Computed values

Calculations on Sr2IrIn2 (space group C2/m, No. 12) with DFT (r2SCAN) yield a states at Fermi level with spin-orbit coupling of 0.57 per eV per atom.

With r2SCAN+rVV10, we obtain for HgGeSb2 (space group I-42d, No. 122) a bulk modulus of 50 GPa.

With PET-OMAD-S+D3(BJ) (machine-learned potential), we obtain for 4H-SnS2 (space group P63mc) (remark: doubtful: it relaxed to a cell whose proportions differ from the given one's by over 8%) a volume of 21.1 Å³/atom.

Calculations on Ta2O5–Al2O3–La2O3 glass (63 mol% Ta2O5, 24 mol% Al2O3, 13 mol% La2O3) with r2SCAN+rVV10 (remark: a learned potential made the glass) yield a density of 6.72 g/cm³.

With hybrid DFT (HSE06), we obtain for Y2Co2GeSiC (space group Cm, No. 8) a computed band gap of 0.00 eV.

Calculations on Ca3MgCu (space group P2_1/m, No. 11) with DFT (r2SCAN) yield a unscreened plasma energy of free electrons of 3.72 eV, a least unscreened plasma energy over polarisations of 3.16 eV, a lowest plasmon of 9.36 eV, a plasmonic quality −ε1/ε2 at 633 nm of 2.0, a sunlight absorbed by an opaque piece of 23 % and a daylight through a 10 nm film of 57 %.

With hybrid DFT (HSE06), we obtain for MnB (space group I4_1/amd, No. 141) a net magnetic moment of 1.20 μB/atom. When MnB (Pnma) is measured, the saturation moment per atom is 0.96 μB (0 K).

Calculations on a pair made of Sn replacing Zn and Ag replacing Zn (Sn_Zn–Ag_Zn) in wurtzite ZnO (space group P6_3mc, No. 186) with PBE0 (remark: at or just beyond a band edge in HSE06) yield a transition level above valence band (+1/0) of 3.10 eV and a transition level below conduction band (+1/0) of 0.11 eV.

With r2SCAN+U, we obtain for CrTa2O6 (space group P-1) an electron mass (at 22° from [110]) of 1.3 m_e, an electron mass (at 9° from the normal to the ab plane) of 1.4 m_e and an electron mass (at 17° from [1−10]) of 3.5 m_e.

With r2SCAN+U, we obtain for MnFe2(PO4)2·2H2O (space group P-1, No. 2) a hole mass (at 8° from a) of 23 m_e.

With DFT (r2SCAN), we obtain for TiV2Al2 (space group P4/mbm, No. 127) an electrons per atom (filled shells, Ti 3d) of 2.8, a band centre from the Fermi level (filled shells, Ti 3d) of -1.23 eV, an electrons per atom (filled shells, V 3d) of 4.0, a band centre from the Fermi level (filled shells, V 3d) of -1.31 eV, an electrons per atom (filled shells, Al 3p) of 2.5 and a band centre from the Fermi level (filled shells, Al 3p) of -2.72 eV.

With r2SCAN and r2SCAN+rVV10, we obtain for TeS (space group P1, No. 1) (remark: signs depend on the cell's orientation) an electrons' part of the Pockels coefficient (r11) of -8.99 pm/V, an electrons' part of the Pockels coefficient (r22) of 2.82 pm/V, an electrons' part of the Pockels coefficient (r21) of 6.07 pm/V, an electrons' part of the Pockels coefficient (r62) of 5.14 pm/V, an electrons' part of the Pockels coefficient (r53) of -1.64 pm/V and an electrons' part of the Pockels coefficient (r61) of 0.80 pm/V.

Calculations on SrCaCo(PO4)2 (space group P-1) with r2SCAN+U yield a mean on site force constant (Sr) of 98 N/m, a mean on site force constant (Ca) of 159 N/m, a mean on site force constant (Co) of 170 N/m, a mean on site force constant (P) of 997 N/m and a mean on site force constant (O) of 325 N/m.

With r2SCAN+rVV10, we obtain for BaSbTe2F (space group P4/nmm) a mean Bader charge (Ba) of 1.56 e, a mean Bader charge (Sb) of 0.61 e, a mean Bader charge (Te) of -0.66 e and a mean Bader charge (F) of -0.86 e.

Calculations on MgB4 (space group Pnma, No. 62) with r2SCAN+D4 yield a lattice constant a of 5.457 Å, a lattice constant b of 4.368 Å and a lattice constant c of 7.385 Å. In experiments on it, a = 5.464, b = 4.428, c = 7.472 Å (diffraction, on the paper's own axes).

Calculations on InSb2S4F (space group C2/m, No. 12) with r2SCAN + SOC yield a undoped Seebeck coefficient (best conducting, 900 K) of -736 μV/K, a undoped Seebeck coefficient (second, 900 K) of -396 μV/K and a undoped Seebeck coefficient (third, 900 K) of -31 μV/K.